First-principles data

Within r²SCAN with HSE06 band edges, S-site Se in FeAsS (space group P2_1/c) (under the most favorable growth conditions for the defect) is found to have a formation energy for E_F in the middle of the band gap of 0.37 eV.
ThB2C (space group R-3m) was studied in r2SCAN, where its E_f equals -0.59 eV per atom.
monazite SmPO4 was studied in r²SCANh, where its cell parameter a equals 6.342 Å, its b-axis lattice constant equals 6.886 Å, its c-axis lattice parameter equals 8.035 Å and its crystallographic angle β equals 126.11 °. Experiment gives it b = 6.888 Å (diffraction, on the paper's own axes).
Within r2SCAN, BaYAgS3 (barium yttrium silver sulfide) (space group Cmcm) (for T = 300 K) is found to have a κ_lat (a axis) of 2.9 W/m·K, a κ_L along b of 1.3 W/m·K and a κ_L,c of 1.6 W/m·K.
Sr2MnPdO6 (strontium manganese palladium oxide) (space group R-3) was studied in r²SCAN+U, where its ⟨ω_ph⟩ equals 304 1/cm, its θ_D (from mean phonon frequency) equals 583 K, its width of the widest forbidden frequency range between phonon bands equals 43 1/cm, its zero-point energy correction equals 56.5 meV per atom and its constant-volume specific heat capacity at 298 K equals 0.471 kJ/(kg K).
Ti3SeS5 (space group P31m) was studied in rVV10, where its bulk modulus K equals 41 GPa.
EuNiZnAl2 intermetallic (space group I4mm) was studied in PBEsol, where its bulk modulus K equals 81 GPa.
Within r2SCAN, Ta2Ni3Zn intermetallic (space group P6_3/mmc) is found to have a PDOS(E_F) of tantalum 5d orbitals per eV per atom of Ta of 1.20, a PDOS(E_F) of nickel 3d orbitals per eV per atom of Ni of 0.57 and a PDOS(E_F) of zinc 3d orbitals per eV per atom of Zn of 0.024.
The (11-2) surface of MgMo2O7 (space group P21/c) (ending in O (out of 3 O) over O (out of MoO2), half a plane of O, O, MoO (out of MoO2), MoO, 2 O (out of 3 O) and MgO, from the bulk band edges) was studied in r2SCAN, where its VBM depth below vacuum equals 9.23 eV.
Within r²SCAN+rVV10, Rb2MnNp2S6 (rubidium manganese neptunium sulfide) (space group C2/m) is found to have a Mn–S nearest-neighbor distance of 2.63 Å, a Np–S nearest-neighbor distance of 2.70 Å and a Rb–S nearest-neighbor distance of 3.30 Å.
Within r²SCAN+rVV10, ZrTe3 (zirconium telluride) (space group P2_1/m) is found to have an elastic stiffness constant C11 of 114 GPa, an elastic stiffness constant C12 of 9.5 GPa, an elastic stiffness constant C13 of 9.2 GPa, an elastic stiffness constant C22 of 79.1 GPa, an elastic stiffness constant C23 of 15.2 GPa and an elastic stiffness constant C33 of 48.3 GPa.
Within r2SCAN, GdScO3 (space group Imma) is found to have a pressure coefficient of the band gap dE_g/dP of 26.1 meV/GPa, a theoretical hydrostatic deformation potential of the gap (dE_g/dlnV) of -4.25 eV, a theoretical V(∂E_g^dir/∂V) of -4.25 eV, a d(log moment)/d(log volume) of 0.02 and a bulk modulus B of 163 GPa.
LaFeN3 (lanthanum iron nitride) (space group P2_1/m) was studied in HSE06, where its theoretical min. direct gap equals 0.41 eV.
Within rigid-ion Morse (force field), ordered Zr0.75Ti0.25O2 (space group P-43m) ((001) plane strained biaxially by +0.8%) is found to have a volume of 11.2 A^3/atom.
Within r2SCAN, Na3AuS2 (sodium gold sulfide) (space group R-3c) is found to have a B/G of 2.03, a longitudinal acoustic velocity of 3.61 km s⁻¹, a transverse acoustic velocity of 1.97 km s⁻¹, an average sound velocity of 2.20 km s⁻¹, a Θ_D of 230 K and a minimum lattice contribution to the thermal conductivity of 0.52 W/m·K.
Within PET-OMat-S+D3(BJ) (machine-learned potential), ordered Cd0.75Zn0.25Te (space group Amm2) (uniaxial [100] strain of +3%, laterally clamped) is found to have a lowest optical-branch frequency at the BZ center (negative for an imaginary mode) of 23.38 1/cm.